Reported measurements

When LaMg3 (BiF3 type, Fm-3m, 16 atoms per cell, powder, X-ray Rietveld refinement) is measured, the unit cell volume is 416.5 Å³, or 26.03 Å³ per atom. Researchers measured Lu (α, hP2, P63/mmc, 2 atoms per cell, 298 K) and found that its unit cell volume is 59.05 Å³, or 29.52 Å³ per atom. When NaPH2O4 (P21/c, 64 atoms per cell, diffraction) is measured, the unit cell volume is 672.5 Å³, or 10.51 Å³ per atom. When FePTa4 (Nb4CoSi type, P4/mcc, Z = 2, X-ray diffraction) is measured, the unit cell volume is 186.3 Å³, or 15.53 Å³ per atom. Researchers measured Cs3Sb2I9 (P-3m1, 14 atoms per cell) and found that its unit cell volume is 637.7 Å³, or 45.55 Å³ per atom. When MnTe (B8, P63/mmc, Z = 2) is measured, the unit cell volume is 99.69 Å³, or 24.92 Å³ per atom. When AgRhO2 (R-3m, hexagonal axes, 12 atoms per cell, powder X-ray diffraction) is measured, the unit cell volume is 151.6 Å³, or 12.64 Å³ per atom. When TiRe (Pm-3m, 2 atoms per cell, diffraction) is measured, the unit cell volume is 29.91 Å³, or 14.95 Å³ per atom.